First-principles data

Compound; Space group; Case; Functional; Remark; Result; measured
Y3CuGeSe7; P63; interstitial H, in the growth that favours it most; r2SCAN with HSE06 band edges; -; "defect formation energy at the valence band maximum (q = +1) 0.90 eV; defect formation energy at the valence band maximum (q = 0) 2.52 eV; defect formation energy at the valence band maximum (q = -1) 3.09 eV"; -
Sr3Ni4Zn4 intermetallic; I-43m, #217; (110) facet, non-spin-polarized; r²SCAN; -; specific surface energy 0.86 J/m2; -
manganese palladium antimonide MnPd7Sb2; I4/mmm, #139; -; r²SCAN; -; "principal EFG component V_zz at the Mn site -0.14 ×10²¹ V/m²; EFG asymmetry (Mn) 0.00; magnitude of the Mn quadrupole coupling constant 1.15 MHz; frequency of the uppermost Mn NQR line 0.344 MHz; principal EFG component V_zz at the Sb site -7.94 ×10²¹ V/m²; EFG asymmetry (Sb) 0.00"; -
beryllium zinc selenide Be2ZnSe3; Cc, #9; under biaxial strain of +3.6% in the (001) plane; DD-r2SCANH; -; calculated E_g (direct) 4.041 eV; -
Sc3RhCu2 intermetallic; P-3m1, #164; -; r²SCAN; -; "modulus of rigidity (G) 42.3 GPa; elastic modulus 113 GPa; Poisson's ratio (μ) 0.33; crystallographic density D_x 6.00 g/cm³; hydrostatic bulk modulus 111 GPa; elastic anisotropy (universal index) 0.15"; -
lanthanum yttrium titanium oxide LaYTiO5; P1, #1; neutral vacancy on the Ti sublattice (VTi), 32-atom supercell, referenced to the pure elements; PET-OMat-S+D3(BJ) (machine-learned potential); -; E_form 14.81 eV; -
LiAsF6; R-3, #148; H at an interstitial site (H_i), growth conditions giving the lowest defect formation energy; r2SCAN with HSE06 band edges; -; formation energy with the Fermi level at midgap 0.61 eV; -
Y5CS4; I4/mmm; -; r²SCAN; -; "Y 4d orbital occupancy per atom 2.1; C 2p orbital occupancy per atom 3.4; occupied C 2p band center relative to the Fermi level -1.93 eV; S 3p orbital occupancy per atom 4.7; occupied S 3p band center relative to the Fermi level -5.35 eV"; -
MgV4Rh5 intermetallic; P4/mmm, #123; -; r2SCAN + SOC; -; "magnetocrystalline anisotropy constant 0.26 MJ/m³; E_MAE 0.057 meV per magnetic atom"; -
rubidium mercury tin telluride Rb2HgSnTe4; I-42m, #121; electrons as charge carriers; HSE06 + SOC; -; "thermoelectric power at 600 K and a carrier density of 1e+18 cm⁻³ -427 uV/K; thermoelectric power at 600 K and a carrier density of 1e+19 cm⁻³ -235 uV/K; thermoelectric power at 600 K and a carrier density of 1e+20 cm⁻³ -89 uV/K"; -
barium manganese titanium sulfide Ba2MnTiS6; R-3m, #166; -; r²SCAN; -; "magnetic ordering temperature in the mean-field approximation 36 K; Weiss constant θ -6.3 K"; -
RuAgZnSn intermetallic; F-43m, #216; -; PBEsol; doubtful: differences from other cells or methods may come from unequal k-meshes, smearings or other settings; lowest zone-center optical phonon frequency (negative if imaginary) 113.8 cm⁻¹; -
CdAcPO; P4/nmm, #129; temperature: 300; Boltzmann equation in the hybrid HSE06; -; "average κ_L at 300 K (HSE06, BTE) 6.64 W/m·K; smallest principal value of the HSE06 BTE lattice thermal conductivity tensor at 300 K 2.44 W/m·K; lattice thermal conductivity anisotropy ratio κ_max/κ_min at 300 K (BTE, HSE06) 3.59; phonon ⟨Γ/ω⟩ at 300 K (HSE06, BTE) 1.61 %; coherence fraction κ_C/κ_L at 300 K (HSE06, BTE) 1.47 %"; -
BeMgSi2As4; I-4, #82; -; LDA; -; calculated E_g (direct) 1.013 eV; -
C12H10N2O; Pc, #7; -; r2SCAN+rVV10 shifted to the HSE06 gap; -; "static refractive index n(0) 1.84; ion-clamped dielectric constant 3.38; index of refraction at 589 nm 1.90; static electronic birefringence 0.251; birefringence (λ = 589 nm) 0.288; Abbe number 16"; -
calcium ruthenium phosphide CaRuP; P4/nmm, #129; -; r²SCAN; -; calculated band gap 0.00 eV; -
Mn4O7F; Pc, #7; -; r2SCAN+U; -; "ρλ along the worst axis 329 ×10⁻¹⁶ Ω m²; spin polarization P of the electric current 100 %"; -
VNaSi2O6 pyroxene; -; -; PBE+U; -; cell volume per atom 11.1 Å³/atom; volume 10.67 Å³/atom (296 K, diffraction)
Rb2Na2BaBi2 intermetallic; R-3m, #166; -; r2SCAN+rVV10; -; "Rb 4p orbital occupancy per atom 6.0; barycentre of the filled part of the Rb 4p band referenced to the valence band edge E_v -12.47 eV; Ba 5p orbital occupancy per atom 6.0; barycentre of the filled part of the Ba 5p band referenced to the valence band edge E_v -13.84 eV; Bi 6s orbital occupancy per atom 1.8; barycentre of the filled part of the Bi 6s band referenced to the valence band edge E_v -9.39 eV"; -
orthorhombic BeSiN2(010)/orthorhombic AlTaO4(010); -; -; r2SCAN+rVV10; -; "separation work 2.98 J/m2; minimum distance across the interface d_min 1.72 Å; interface dipole (ID) 1.34 eV"; -
monoclinic ReTlO4; -; -; r²SCAN; -; "O 2p orbital occupancy per atom 4.7; barycentre of the filled part of the O 2p band referenced to the valence band edge E_v -2.65 eV"; -
double perovskite WMgBa2O6; Fm-3m, #225; K substitutional on Ba (KBa); r2SCAN with HSE06 band edges; further charges may be stable; "ZPL position for electron capture by a center of charge 0 3.53 eV; d_FC (electron capture, initial charge state 0) 1.18 eV; ⟨ħω⟩ (e⁻ capture, initial q = 0) 49 meV; lower bound on the Huang–Rhys factor S for electron capture in charge state 0 24.1; classical energy barrier to non-radiative electron capture by the defect in charge state 0 1.17 eV; luminescence band maximum for radiative capture of an electron by the defect with charge 0 2.35 eV"; -
ZnV4P6O24; P-1, #2; -; r2SCAN+U; -; "C24 17.9 GPa; C25 -5.4 GPa; C26 -6.3 GPa; C34 13.9 GPa; C35 -0.2 GPa; C36 -6.8 GPa"; -
magnesium platinum phosphide MgPt4P; P4/mmm, #123; -; r²SCAN; -; net spin moment 0.00 μB per atom; -